Computed values

MACE-MPA-0 (machine-learned potential) gives rhombohedral MgZnSSe (R3m) (at p = 1 GPa) a volume of 23.2 Å³/atom.
r²SCAN+rVV10 predicts that F substituting for O (next to 1 Mo and 2 Ni) in wolframite-type NiMoO4 (P2/c) (1 in 16) (remark: not the ground state) has a calculated widest gap near the Fermi level of 1.087 eV and a calculated gap between filled and empty levels of 0.000 eV. In the lab, undoped NiMoO4 (P2/c) shows a band gap of 1.7 eV (polycrystal, 295 K, optical reflectance edge).
r²SCAN+rVV10 predicts that Fd-3m Lu2Sn2O7(110) on Ama2 Sr2SnS4(100) has a work of separation of 0.961 J/m², a shortest distance across of 2.20 Å and an interface dipole of -0.218 eV.
r²SCAN+rVV10 gives CsAgNpSe3 (Cmcm) an electron density of states mass of 6.3 m_e, an effective density of conduction states at 300 K of 4e+20 per cm³, a distance to the next conduction band of its spin of 0.00 eV, a distance to the conduction bottom of the other spin of 0.93 eV, a hole mass of 1.4 m_e and a hole density of states mass of 1.6 m_e.
r²SCAN+U predicts that the triclinic CaCrP2O7 (001) surface (P-1) (outermost layer CaO, subsurface O, from the bulk band edges) has a surface electron affinity of 2.90 eV.
full matrix elements in PBEsol, on HSE06's bands predicts that cubic beryllium polonide (BePo) (F-43m) has a hole mobility from full matrix elements of 1300 cm²/(V s).
r2SCAN gives trigonal YAl2Si2 (P-3m1) (remark: metallic, and in good metals electrons carry most of the heat) an electronic thermal conductivity by Wiedemann Franz at 300 K of 49 W/(m K), a bulk over shear modulus of 1.79, a longitudinal sound speed of 6.63 km/s, a transverse sound speed of 3.75 km/s, a mean sound speed of 4.17 km/s, a Debye temperature of 457 K and a minimum lattice thermal conductivity of 1.1 W/(m K). In experiments on it, the Debye temperature is 390 K (CaAl2Si2 type, polycrystal, calorimetric, sample contains up to 5% Al impurity, relaxation calorimetry).
r2SCAN predicts that monoclinic MgIn2F8 (C2/m) has an electron Frohlich coupling of 3.42, an electron polaron binding of 184 meV, an electron polaron mass of 1.1 m_e and a mean longitudinal polar phonon of 51 meV.
r²SCAN+rVV10 gives monoclinic Bi2SnS4 (C2/m) an energy above hull of 45 meV/atom, a cohesive energy of 3.41 eV/atom, a density of 6.19 g/cm³ and a formation energy with spin-orbit coupling of -0.337 eV/atom.
HSE06 + SOC gives holes in SrYAgS3 (C2/m) a Seebeck coefficient at 900 K (doping 1e+18 per cm³) of 612 μV/K, a Seebeck coefficient at 900 K (doping 1e+19 per cm³) of 413 μV/K, a Seebeck coefficient at 900 K (doping 1e+20 per cm³) of 216 μV/K and a Seebeck coefficient at 900 K (doping 1e+21 per cm³) of 44 μV/K.
PBEsol predicts that cubic Cs2LiOsC6N6 (Fm-3m) has a density of states within about 0.4 eV of the Fermi level of 0.349 states/eV per atom, a spin polarisation near the Fermi level of -34.83 % and a largest spin moment on one atom of 0.613 μB.
HSE06 + SOC gives electron transport in orthorhombic distrontium silicide a Seebeck coefficient at 600 K (doping 1e+18 per cm³) of -444 μV/K, a Seebeck coefficient at 600 K (doping 1e+19 per cm³) of -253 μV/K, a Seebeck coefficient at 600 K (doping 1e+20 per cm³) of -108 μV/K and a Seebeck coefficient at 600 K (doping 1e+21 per cm³) of -79 μV/K.